Computed values

Bi₂MnTe₄ (space group R3̄m, no. 166)
functional: r2SCAN
calculated E_g^dir: 1.20 eV
experiment: band gap = 0.17 eV (single crystal, 30 K, infrared interband onset)

SrGeOsO₅ (space group C2/c, no. 15)
functional: r2SCAN
mass density: 6.88 g cm⁻³
cohesive energy per atom: 5.44 eV atom⁻¹

B2 ScCu (space group Pm-3m)
functional: PBEsol
DOS near E_F (about ±0.2 eV): 0.670 states/eV per atom
average v_F: 4.945 10⁵ m/s
polarization-averaged intraband plasma energy: 5.246 eV
bulk resistivity × MFP, directional mean: 9.513 10⁻¹⁶ Ω m²

merenskyite (PdTe₂)
functional: PBEsol
bulk modulus B: 69 GPa
experiment: bulk modulus = 62.9 GPa (trigonal layered CdI2-type, powder, 300 K, high-pressure XRD)

ZrCu₂P₂ (space group P3̄m1, no. 164)
functional: r2SCAN
ΔH_f: -0.78 eV atom⁻¹

RbPdF3 (space group R-3m)
functional: HSE06
mass density: 4.69 g cm⁻³
experiment: RbPdF3 (cubic perovskite, Pm-3m): density = 5.2 g/cm³ (single crystal, X-ray)

tetra-auricupride (AuCu), +0.5% (001) biaxial strain
functional: r2SCAN
calculated E_gap: 0.00 eV

Ba₃AgAuO₅ (space group C2/c, no. 15)
functional: r2SCAN
mass density: 7.40 g cm⁻³
decomposition energy (negative if stable): 13 meV/atom
cohesive energy per atom: 4.57 eV atom⁻¹

Cs4Ag2Te3 (space group I-4)
functional: r2SCAN
mass density: 4.62 g cm⁻³
decomposition energy (negative if stable): 24 meV/atom
cohesive energy per atom: 2.59 eV atom⁻¹

Y3Ni (space group Pnma)
functional: r2SCAN
atomic volume: 26.7 Å³/atom

MgBeSiO₄ (space group I4̄, no. 82)
functional: r2SCAN
calculated E_g^dir: 6.33 eV

CsNbWN4 (space group P63)
functional: r2SCAN
mass density: 5.15 g cm⁻³
decomposition energy (negative if stable): -21 meV/atom
cohesive energy per atom: 5.70 eV atom⁻¹